Simulation summary

According to r²SCAN, intermetallic LaGa₂Al₂ (P4/nmm, No. 129) has an energy above hull of 45 meV/atom, a cohesive energy of 3.86 eV/atom, a states at Fermi level of 0.37 per eV per atom, an unenhanced Sommerfeld coefficient of 4.40 mJ/(mol K²) and a density of 5.36 g/cm³.
At the r2SCAN+rVV10 level, HgNb₂Te₄ (mercury niobium telluride) (P3m1, No. 156) shows an energy above hull of 39 meV/atom, a cohesive energy of 3.90 eV/atom, a states at Fermi level of 0.21 per eV per atom, an unenhanced Sommerfeld coefficient of 3.50 mJ/(mol K²), a density of 7.30 g/cm³ and a formation energy with spin-orbit coupling of -0.415 eV/atom.
At the r²SCAN level, β-molybdenum disilicide (MoSi2) (P6₂22, No. 180) shows a volume at 300 K of 13.42 Å³/atom, a density at 300 K of 6.28 g/cm³, a static bulk modulus of 221 GPa, a bulk modulus at 0 K of 217 GPa, a bulk modulus at 300 K of 214 GPa and a heat capacity at constant pressure at 300 K of 64.2 J/(mol K). Experimentally, it has a density of 6.29 g/cm³ (C40, hexagonal, X-ray). Experimentally, MoSi2 (I4/mmm) has a heat capacity of 64.14 J/(mol K) (300 K). Experimentally, MoSi2 (tetragonal, I4/mmm) has a bulk modulus of 193.5 GPa (sample density 6.041 g/cm3, about 97% dense). Experimentally, MoSi2 (I4/mmm) has a volume of 13.42 Å³/atom (diffraction).
At the r²SCAN level, SrBe₂N₂ (strontium beryllium nitride) (I4/mcm, No. 140) shows a lowest optical phonon at the zone centre (negative if imaginary) of 126.1 cm⁻¹, a mean linear thermal expansion coefficient at 300 K of 9.277 10⁻⁶/K, a thermal expansion coefficient along the c axis at 300 K of 24.47 10⁻⁶/K, a mean Grüneisen parameter at 300 K of 1.246, a heat capacity at constant pressure at 300 K of 78.90 J/(mol K) and an entropy at 298.15 K of 74.35 J/(mol K).
According to r2SCAN+rVV10, AsS2 (P21) has an isochoric heat capacity (50 K) of 19.5 J/(mol K), an isochoric heat capacity (100 K) of 39.6 J/(mol K), an isochoric heat capacity (200 K) of 59.7 J/(mol K), an isochoric heat capacity (298 K) of 66.9 J/(mol K), an isochoric heat capacity (600 K) of 72.6 J/(mol K) and an isochoric heat capacity (1000 K) of 74.1 J/(mol K).
At the r²SCAN level, La2Pt6Zn (P-3m1) shows an energy above hull of 39 meV/atom, a cohesive energy of 5.79 eV/atom, a states at Fermi level of 0.31 per eV per atom, an unenhanced Sommerfeld coefficient of 6.57 mJ/(mol K²), a density of 14.7 g/cm³ and a formation energy with spin-orbit coupling of -0.923 eV/atom.
At the r²SCAN level, intermetallic HoAu (Cmcm, No. 63) (remark: 4f levels left out) shows an energy above hull of 0.0 meV/atom, a states at Fermi level of 0.65 per eV per atom, an unenhanced Sommerfeld coefficient of 3.04 mJ/(mol K²), a density of 12.99 g/cm³ and a formation energy with spin-orbit coupling of -1.006 eV/atom.
At the r²SCAN level, nickeline (nickel arsenide) (NiAs) shows an energy above hull of 8 meV/atom, a cohesive energy of 4.05 eV/atom, a states at Fermi level of 0.46 per eV per atom, an unenhanced Sommerfeld coefficient of 2.18 mJ/(mol K²) and a density of 7.87 g/cm³. Experimentally, it has a density of 7.784 g/cm³ (niccolite, specific gravity).
At the r²SCAN level, intermetallic Ba₃Zn₂Ga₄ (P6̄m2, No. 187) shows an energy above hull of 23 meV/atom, a cohesive energy of 2.71 eV/atom, a states at Fermi level of 0.45 per eV per atom, an unenhanced Sommerfeld coefficient of 9.45 mJ/(mol K²) and a density of 5.28 g/cm³.
At the r²SCAN level, GdVO4 (I41/amd) shows a bulk modulus at 0 K of 130 GPa, a bulk modulus at 300 K of 129 GPa, a heat capacity at constant pressure at 300 K of 112.2 J/(mol K) and a specific heat at 300 K of 0.413 J/(g K). In the lab, it shows a bulk modulus of 114.6 GPa (powder, ultrasonic measurements). In the lab, GdVO4 (zircon type, I41/amd) shows a heat capacity of 136.27 J/(mol K) (single crystal, 330 K, Nd-doped).
According to r²SCAN, YTiSi (Pnma) has an energy above hull of 50 meV/atom, a cohesive energy of 5.18 eV/atom, a states at Fermi level of 0.59 per eV per atom, an unenhanced Sommerfeld coefficient of 4.14 mJ/(mol K²) and a density of 4.42 g/cm³.
According to PBEsol+DMFT, GaMn₂Zr₂GeC₂ (P3m1, No. 156) (superlattice period 2 + 2) has an electronic heat capacity coefficient γ of 45.392 mJ/(mol K²).
At the r²SCAN level, PbCmV₂O₈ (I4̄m2, No. 119) shows an energy above hull of 75 meV/atom, a cohesive energy of 5.74 eV/atom, a states at Fermi level of 0.14 per eV per atom, an unenhanced Sommerfeld coefficient of 0.40 ×10⁻⁴ k_B/K per atom, a density of 6.66 g/cm³ and a net moment of 6.11 μB per formula unit.
According to r2SCAN+rVV10, harmonic, Ca₄Te₃S (P4/mmm, No. 123) (element: S) has a ratio of the lowest phonon gap's upper edge to its lower (1 if there is no gap) by r2SCAN of 1, a zero-point energy by r2SCAN of 25.6 meV per atom, a vibrational entropy at 298 K by r2SCAN of 306.4 J/(mol K), a mean frequency of S's vibrations by r2SCAN of 161 cm⁻¹, a mean force constant of S by r2SCAN of 54 N/m and a root-mean-square displacement of S along one axis at 0 K by r2SCAN of 0.0612 Å.
According to r²SCAN, Gd₂CuSi₃ (gadolinium copper silicide) (Fmmm, No. 69) has an energy above hull of 0.0 meV/atom, a cohesive energy of 5.09 eV/atom, a states at Fermi level of 0.25 per eV per atom, an unenhanced Sommerfeld coefficient of 3.60 mJ/(mol K²) and a density of 6.71 g/cm³.
According to r²SCAN, intermetallic Mg₂Ir₂Zn (Immm, No. 71) has an energy above hull of 75 meV/atom, a cohesive energy of 4.14 eV/atom, a states at Fermi level of 0.45 per eV per atom, an unenhanced Sommerfeld coefficient of 5.25 mJ/(mol K²), a density of 9.80 g/cm³ and a formation energy with spin-orbit coupling of -0.315 eV/atom.
At the PBEsol+DMFT level, 1T-titanium ditelluride (TiTe2) (P3̄m1, No. 164) (-0.5% axial strain in the [112̄0] direction) shows an electronic heat capacity coefficient γ of 3.819 mJ/(mol K²).
At the r²SCAN level, intermetallic NiRh₃Ir₃ (P6₃/m, No. 176) shows an energy above hull of 78 meV/atom, a cohesive energy of 6.00 eV/atom, a states at Fermi level of 1.28 per eV per atom, an unenhanced Sommerfeld coefficient of 21.07 mJ/(mol K²), a density of 16.49 g/cm³ and a formation energy with spin-orbit coupling of 0.043 eV/atom.
According to r²SCAN, LaY2Pd (Pnma) has an energy above hull of 12 meV/atom, a cohesive energy of 4.53 eV/atom, a states at Fermi level of 0.72 per eV per atom, an unenhanced Sommerfeld coefficient of 6.80 mJ/(mol K²) and a density of 5.87 g/cm³.
According to r²SCAN, HfZr3BN3 (Pm-3m) has an energy above hull of 46 meV/atom, a cohesive energy of 7.15 eV/atom, a states at Fermi level of 0.29 per eV per atom, an unenhanced Sommerfeld coefficient of 5.44 mJ/(mol K²), a density of 8.39 g/cm³ and a formation energy with spin-orbit coupling of -1.646 eV/atom.
According to r²SCAN, Dy2Ni2In (Cmmm) has an energy above hull of 0.0 meV/atom, a states at Fermi level of 0.53 per eV per atom, an unenhanced Sommerfeld coefficient of 6.20 mJ/(mol K²) and a density of 9.24 g/cm³.
At the r²SCAN level, intermetallic Sc₆CoRu₅ (Immm, No. 71) shows an energy above hull of 6 meV/atom, a cohesive energy of 5.55 eV/atom, a states at Fermi level of 0.64 per eV per atom, an unenhanced Sommerfeld coefficient of 18.2 mJ/(mol K²) and a density of 7.12 g/cm³.
According to r²SCAN, Ni5Cu2Zn4 (P-1) has an energy above hull of 76 meV/atom, a cohesive energy of 3.47 eV/atom, a states at Fermi level of 0.57 per eV per atom, an unenhanced Sommerfeld coefficient of 14.9 mJ/(mol K²) and a density of 8.95 g/cm³.
According to r²SCAN, ε-SnAg₃ has an energy above hull of 19 meV/atom, a cohesive energy of 2.95 eV/atom, a states at Fermi level of 0.26 per eV per atom, an unenhanced Sommerfeld coefficient of 2.48 mJ/(mol K²), a density of 9.76 g/cm³ and a formation energy with spin-orbit coupling of 0.021 eV/atom. Experimentally, it has a density of 9.83 g/cm³ (aged filings) and a formation enthalpy of -16.7 kJ/mol (ε, 298 K, nominal composition Ag0.744Sn0.256, tin solution calorimetry).
At the PBEsol+DMFT level, intermetallic RhRu₇ (Fm3̄m, No. 225) shows an electronic heat capacity coefficient γ of 23.576 mJ/(mol K²).
According to PBEsol+DMFT, intermetallic V₄Ru₃Co (P4/mmm, No. 123) has an electronic heat capacity coefficient γ of 63.936 mJ/(mol K²).
At the PBEsol+DMFT level, intermetallic MnCu₄Al₅ (P4/mmm, No. 123) shows an electronic heat capacity coefficient γ of 27.73 mJ/(mol K²).
According to r²SCAN, TbPdSb (terbium palladium antimonide) (P6₃/mmc, No. 194) (remark: 4f levels left out) has an energy above hull of 118 meV/atom, a states at Fermi level of 0.30 per eV per atom, an unenhanced Sommerfeld coefficient of 2.10 mJ/(mol K²), a density of 9.37 g/cm³ and a formation energy with spin-orbit coupling of -1.140 eV/atom.
At the r²SCAN level, Ca3TeO6 (R-3) shows a vibrational entropy (50 K) of 12 J/(mol K), a vibrational entropy (100 K) of 48 J/(mol K), a vibrational entropy (200 K) of 130 J/(mol K), a vibrational entropy (298 K) of 200 J/(mol K), a vibrational entropy (600 K) of 351 J/(mol K) and a vibrational entropy (1000 K) of 473 J/(mol K).
According to r²SCAN, CaPd4AlSn2 (R-3m) has an energy above hull of 66 meV/atom, a cohesive energy of 4.27 eV/atom, a states at Fermi level of 0.38 per eV per atom, an unenhanced Sommerfeld coefficient of 7.04 mJ/(mol K²), a density of 8.10 g/cm³ and a formation energy with spin-orbit coupling of -0.686 eV/atom.
According to PBEsol+DMFT, VSn₃Se₈ (vanadium tin selenide) (P3̄m1, No. 164) (-2.25% (0001) biaxial strain, out-of-plane dimension fixed) has an electronic heat capacity coefficient γ of 39.92 mJ/(mol K²).
At the r²SCAN level, Ni₄Hf₂ScGe₂Si₂ (Immm, No. 71) shows an energy above hull of 0.0 meV/atom, a cohesive energy of 5.60 eV/atom, a states at Fermi level of 0.57 per eV per atom, an unenhanced Sommerfeld coefficient of 14.6 mJ/(mol K²), a density of 8.83 g/cm³ and a formation energy with spin-orbit coupling of -0.836 eV/atom.